DFT results

Measurements on La2Ti2O7 (P21) find a band gap of 3.8 eV (monoclinic perovskite).
Q: What does HSE06 give for La2Ti2O7 [P21]?
A: The computed energy gap is 4.48 eV.

Q: What does MACE-MPA-0 (machine-learned potential) give for cubic Mg2Sn (P = 3 GPa)?
A: The lowest zone-center optical phonon frequency (negative if imaginary) is 209.8 cm-1.

Task: estimate the r2SCAN+rVV10 result for Ac2Br3ClF2 [P3m1].
Answer: mass per unit volume 5.70 g/cc, energy above the lowest-energy combination of other phases 17 meV per atom and cohesive energy 5.12 eV/atom

Experimentally, WOCl4 (I4) has a density of 3.95 g/cm³ (tetragonal).
Q: What does r2SCAN+D4 give for WOCl4 [I4]?
A: The mass per unit volume is 3.97 g/cc and the energy above the lowest-energy combination of other phases is -35 meV per atom.

Experiment gives LiMnCrF6 (phase not stated) a saturation moment per atom of 0.456 μB (4.2 K).
Task: estimate the r²SCAN result for LiMnCrF6 [R3].
Answer: largest local moment 4.20 μ_B, magnetisation μ_0M 0.21 T and energy gain of the FM state over the most stable alternative spin configuration -20 meV per magnetic atom

Q: What does G0W0 from HSE06 (with r2SCAN's spin-orbit coupling added) give for ZnBe2I4Br2 [Ibam] (start: HSE06)?
A: The minimum direct G0W0 band gap with spin-orbit coupling (HSE06 starting point) is 5.60 eV and the difference between the lowest direct and fundamental band gaps (E_dir − E_g) from G₀W₀ on top of HSE06, including SOC is 0.00 eV.

Task: estimate the r2SCAN+rVV10 with independent particles and HSE06's gap, at 589 nm result for delafossite AgInO2.
Answer: Δn at 589 nm (for hν < direct E_g) 0.111 and refractive index n at 589 nm (below the direct band gap) 2.24

Q: What does GGA-PBE give for PbGe2Te3 [P-3m1] (-0.5% biaxial strain parallel to (0001))?
A: The strain perpendicular to the (0001) plane is 0.415 %.

Q: What does GLLB-SC give for ordered In0.75Ga0.25P [Amm2] (+1.5% biaxial strain parallel to (001))?
A: The m_e* is 0.10 m_0.

Q: What does LDA give for a 2D sheet of HfSeTe [P-3m1] (2L)?
A: The cleavage energy is 0.34 J/m².

As measured, Sc (P63/mmc) at ambient pressure has a volume of 25.00 Å³/atom (diffraction).
Task: estimate the SevenNet-0 (machine-learned potential) result for hcp Sc [P63/mmc] (at 3 GPa).
Answer: cell volume per atom 23.4 Å³ per atom

Measurements on NaMnF3 (Pnma) find a volume of 12.76 Å³/atom (diffraction).
Q: What does GGA-PBE give for perovskite NaMnF3?
A: The cell volume per atom is 13.2 Å³ per atom.